{"formula": "antiperovskite Ti3AlN", "xc": "r2SCAN", "Raman scattering efficiency S of the strongest mode [×10⁻⁹ per cm per sr]": 0, "spectrally integrated Raman efficiency (all bands) [×10⁻⁹ per cm per sr]": 0}
{"formula": "Ag2SrSnCl6", "sg": "R3", "xc": "PET-MAD-S 1.6 (machine-learned potential)", "remark": "without LO-TO splitting", "highest Γ-point phonon frequency [cm-1]": 224}
{"formula": "BaPd3S4", "sg": "Pm-3n", "xc": "r2SCAN", "incompressibility [GPa]": 92}
{"formula": "Zn5Ga", "sg": "Amm2", "xc": "r2SCAN", "V/N [Å3/atom]": 15.2}
{"formula": "SrGd2O4 (001) [Pnma]/Sr3SiO5 (110) [P4/ncc] interface", "xc": "r2SCAN+rVV10", "ideal work of separation (W_sep) [J/m²]": 1.12, "shortest nearest-neighbour distance across the interface [angstrom]": 2.37, "interface dipole Δ [eV]": 1.14}
{"formula": "TiSi (001) [Pnma]/MoS2 (0001) [P63/mmc] interface", "xc": "r2SCAN+rVV10", "remark": "this method failed a lab check: work of separation", "ideal work of separation (W_sep) [J/m²]": 0.70}
{"formula": "CaPdP2O7", "sg": "Imma", "case": "Y on Ca's site, in the growth that favours it most", "xc": "r2SCAN with HSE06 band edges", "formation energy for EF in the middle of the band gap [eV]": 1.20}
{"formula": "Ni5InSe8", "sg": "F-43m", "xc": "r2SCAN", "Vzz(In) [×10²¹ V/m²]": 0.00}
{"formula": "K6H2I3Cl", "sg": "C2/m", "xc": "r2SCAN+rVV10", "shortest K–H bond length [angstrom]": 3.02, "shortest K–Cl bond length [angstrom]": 3.14, "shortest K–I bond length [angstrom]": 3.39}
{"formula": "Si2CSn", "sg": "Pmm2", "case": "external pressure of 1.5 GPa", "xc": "r2SCAN", "V/N [Å3/atom]": 16.8}
{"formula": "K2UTaO6", "sg": "Fm-3m", "xc": "r2SCAN+U", "shortest Ta–O bond length [angstrom]": 1.99, "shortest U–O bond length [angstrom]": 2.16, "shortest K–O bond length [angstrom]": 2.94}
{"formula": "Zr4Rh7Ge6", "sg": "Im-3m", "xc": "r2SCAN", "ħΩ_p [eV]": 2.1, "rms Fermi velocity [×10⁶ m/s]": 0.29, "density of states at the Fermi level for both spins [per eV per atom]": 0.32, "electron–phonon coupling constant λ": 0.34, "electron-phonon coupling parameter for transport": 0.37, "λtr-weighted median phonon energy [meV]": 18}
{"formula": "PdSeO3 (palladium selenite)", "sg": "P21/m", "case": "biaxially strained by -0.8% in the (001) plane", "xc": "r2SCAN+rVV10", "remark": "doubtful: the result may have an error that comes from the set-up or the analysis", "(001) out-of-plane strain [%]": 1.419}
{"formula": "InGaAs2", "sg": "Pmc21", "xc": "r2SCAN+D3(BJ)", "remark": "doubtful: it includes the strain energy of another functional's geometry", "heat of formation [eV per atom]": -0.38}
{"formula": "NaBr·2H2O", "sg": "P21/c", "case": "O on Br's site", "xc": "r2SCAN+rVV10 with HSE06 band edges", "remark": "further charges may be stable", "(1+/1-) charge transition level above the VBM [eV]": 1.85, "(1+/1-) charge transition level below the CBM [eV]": 3.89}
{"formula": "TaNiAs2", "sg": "P-3m1", "xc": "r2SCAN", "CIE L*": 79, "CIELAB red-green coordinate a*": 2, "b* value": 3, "chroma in the CIE L*a*b* colour space": 4}
{"formula": "TlTa(PO4)2", "sg": "P-3m1", "xc": "r2SCAN", "Vzz(Tl) [×10²¹ V/m²]": 7.29, "(Vxx − Vyy)/Vzz at the Tl site": 0.00, "Vzz(Ta) [×10²¹ V/m²]": 2.20, "(Vxx − Vyy)/Vzz at the Ta site": 0.00, "magnitude of the Ta quadrupole coupling constant [MHz]": 169, "frequency of the uppermost Ta NQR line [MHz]": 36.2}
{"formula": "MoSiP3O11", "sg": "R-3c", "xc": "HSE06", "highest Mo on-site moment magnitude within atom-centered spheres [μB]": 1.78}
{"formula": "HfZrSi2", "sg": "Amm2", "xc": "r2SCAN", "reflectance at a wavelength of 450 nm [%]": 45, "reflectance at a wavelength of 550 nm [%]": 46, "reflectance at a wavelength of 633 nm [%]": 51, "reflectance at a wavelength of 650 nm [%]": 51}
{"formula": "CsGd(NH2)4", "sg": "Cc", "xc": "r2SCAN", "convex hull distance ΔE_hull [meV atom⁻¹]": 0.0, "atomisation energy per atom [eV per atom]": 3.63, "theoretical density [g cm⁻³]": 3.30}
{"formula": "HfNbCS", "sg": "P-6m2", "xc": "r2SCAN", "shortest Hf–C bond length [angstrom]": 2.25, "shortest Nb–C bond length [angstrom]": 2.25, "shortest Nb–S bond length [angstrom]": 2.60, "shortest Hf–S bond length [angstrom]": 2.67}
{"formula": "TiNbZn4", "sg": "F-43m", "xc": "PET-MAD-S 1.6 (machine-learned potential)", "incompressibility [GPa]": 131}
{"formula": "AuO", "sg": "P21/c", "xc": "r2SCAN+rVV10 shifted to the HSE06 gap", "calculated blueshift of the absorption onset from the bandgap [eV]": 0.07, "direct absorption onset at α = 10 μm⁻¹ [eV]": 1.79}
{"formula": "Ta6Ni3Pt", "sg": "Amm2", "xc": "PET-OMat-S (machine-learned potential)", "polycrystalline shear modulus in the Voigt-Reuss-Hill approximation [GPa]": 49.14, "E_Hill [GPa]": 136.1, "maximum phonon frequency at Γ (simulation cell) [cm-1]": 202.0, "excess enthalpy over a mechanical mixture of I4/mmm Ta3Ni2 and I4/mmm Ta3Pt2 [meV atom⁻¹]": 2.316, "Hill-averaged Poisson ratio": 0.385, "polycrystalline P-wave velocity [km s⁻¹]": 4.146}
{"formula": "Ca4CuIn", "sg": "C2/c", "xc": "r2SCAN", "partial DOS of Ca 3d states at EF per eV and Ca atom": 0.46, "partial DOS of Cu 3d states at EF per eV and Cu atom": 0.046, "partial DOS of In 5s states at EF per eV and In atom": 0.017, "partial DOS of In 5p states at EF per eV and In atom": 0.77}
{"formula": "MgTiSiO5", "sg": "Cc", "case": "T/K = 300", "xc": "r2SCAN", "median free path ℓ of the phonons that carry heat [nm]": 15, "median group velocity vg of the heat carriers [km s⁻¹]": 3.8, "median lifetime of heat-carrying phonons [ps]": 3.2}
{"formula": "MgNi2Si2", "sg": "Cmcm", "xc": "r2SCAN", "theoretical density [g cm⁻³]": 4.71, "energy above the lowest-energy combination of other phases [meV atom⁻¹]": 46, "atomisation energy per atom [eV per atom]": 4.47, "density of states at the Fermi level [per eV per atom]": 0.33}
{"formula": "Mg3CdZn4S8", "sg": "Cm", "case": "point defect Cu_Mg (site 2 of 3), 1-in-6 replacement", "xc": "r2SCAN", "total magnetic moment per cell [μB]": 0.936, "largest atomic spin magnetic moment [μB]": 0.401}
{"formula": "InGa2N3", "sg": "Cmc21", "xc": "r2SCAN", "elastic shear modulus [GPa]": 90.5, "modulus of elasticity [GPa]": 232, "Poisson's ratio": 0.28, "theoretical density [g cm⁻³]": 6.50, "bulk modulus [GPa]": 176, "AU": 0.09}
{"formula": "C40 TaSi2", "sg": "P6422", "xc": "HSEsol", "V/N [Å3/atom]": 14.2, "experiment": "volume = 14.47 Å³/atom (diffraction)"}
{"formula": "U2Pt2In", "sg": "P4/mbm", "xc": "r2SCAN", "net magnetic moment μ [μB per atom]": 0.00}
{"formula": "Bi3ScO6", "sg": "P21/c", "xc": "r2SCAN", "Fröhlich coupling constant α for electrons": 2.01, "e⁻ polaron binding energy [meV]": 98, "electron effective mass including polaronic renormalisation [m_e]": 0.81, "αh": 2.80, "hole-polaron binding energy Eb [meV]": 138, "polaron-renormalised hole mass [m_e]": 1.9}